{"compound": "RuMo", "space_group": "R-3m", "system": "in the unit cell of RuRh", "method": "r²SCAN", "lowest zone-center optical phonon frequency (negative if imaginary) [cm-1]": 126.9}
{"compound": "Li2PbSn", "space_group": "I4/mmm", "method": "r²SCAN", "smallest principal value of the phonon-limited resistivity tensor at room temperature [uOhm cm]": 8.33, "electrical resistivity anisotropy ratio (max/min)": 1.96, "r2SCAN electron-phonon resistivity at 77 K in the Ziman approximation [uOhm cm]": 2.07, "phonon-limited (1/ρ)(dρ/dT) at room temperature from r2SCAN [% per K]": 0.347, "electron transport lifetime τ_tr at room temperature (Drude model, r2SCAN) [fs]": 6.2, "plasma energy ħω_p (r2SCAN) [eV]": 8.91}
{"compound": "ZrTa3C4", "space_group": "Pm-3m", "method": "PBEsol", "formation energy [eV atom⁻¹]": -0.74}
{"compound": "ThNTe", "space_group": "P4/nmm", "method": "PBEsol", "mean atomic volume [Å³ per atom]": 23.0}
{"compound": "GeSi3O8", "space_group": "C2/m", "system": "neutral silicon-site vacancy (site 1 of 2), calculated in a cell of 36 atoms", "method": "PBE", "remark": "doubtful: the moment doesn't fit the electron count, so bands are partly filled on this k-mesh", "theoretical width of the largest electronic gap close to E_F [eV]": 3.453, "theoretical HOMO-LUMO gap [eV]": 0.000}
{"compound": "Cs2La2CoS5", "space_group": "R3m", "method": "r2SCAN+rVV10", "density [g/cm³]": 4.34, "ΔE vs. competing phases [meV/atom]": 80, "cohesive energy [eV atom⁻¹]": 4.81}
{"compound": "B1 ScP", "method": "PBEsol", "density of states within about 0.2 eV of the Fermi energy [states/eV per atom]": 0.131, "Hill-averaged shear modulus G_H [GPa]": 67.17, "E_Hill [GPa]": 166.0, "stiffness matrix element C11 [GPa]": 241.8, "stiffness matrix element C12 [GPa]": 35.89, "stiffness matrix element C44 [GPa]": 50.13}
{"compound": "Ni3SnBiS2", "space_group": "R-3m", "method": "phonons alone in PBEsol, at 300 K", "300 K mean free path of conduction electrons [nm]": 11.1}
{"compound": "MnBe2", "space_group": "Fd-3m", "system": "double counting: fixed, kelvin: 600", "method": "PBEsol+DMFT at 600 K with a fixed double counting, paramagnetic", "paramagnetic DMFT band gap [eV]": 0.0, "m*/m_band (DMFT)": 2.2, "linear specific-heat coefficient γ (DMFT, per f.u.) [mJ/(mol K²)]": 12.6, "maximum persistent local magnetic moment along one axis in the paramagnetic state (DMFT) [Bohr magnetons]": 1.0, "maximum root-mean-square z component of the instantaneous local moment in DMFT [Bohr magnetons]": 2.19}
{"compound": "PdAsS", "space_group": "Pca21", "measured": "PdAsS (P213): volume = 17.56 Å³/atom (diffraction)", "method": "r²SCAN", "mean atomic volume [Å³ per atom]": 17.9}
{"compound": "SrSiAs2", "space_group": "I-42d", "method": "r²SCAN", "net spin moment [μB per atom]": 0.00}
{"compound": "CsKV2Cl6", "space_group": "P-6m2", "method": "r2SCAN+rVV10", "density [g/cm³]": 3.19, "ΔE vs. competing phases [meV/atom]": 5, "cohesive energy [eV atom⁻¹]": 3.99}
{"compound": "Ti3AlC(310) surface", "space_group": "Pm-3m", "method": "r²SCAN", "surface energy [J/m²]": 2.48}
{"compound": "In", "space_group": "I4/mmm", "system": "+1.5% shear strain between [001] and [100]", "measured": "unstrained In (slightly distorted fcc, I4/mmm): resistivity = 8.33 μΩ cm (273 K, conductivity)", "method": "PBEsol", "ρ(300 K) [uOhm cm]": 7.6}
{"compound": "LiGdRh4B4", "space_group": "F222", "method": "r²SCAN", "mean atomic volume [Å³ per atom]": 13.9}
{"compound": "HfTi2", "system": "slab cut parallel to the (100) plane, parent-cubic {111} orientation, thickness of about 7 Å, with replacement of the outermost titanium by tantalum", "method": "r²SCAN", "theoretical E_gap [eV]": 0.00}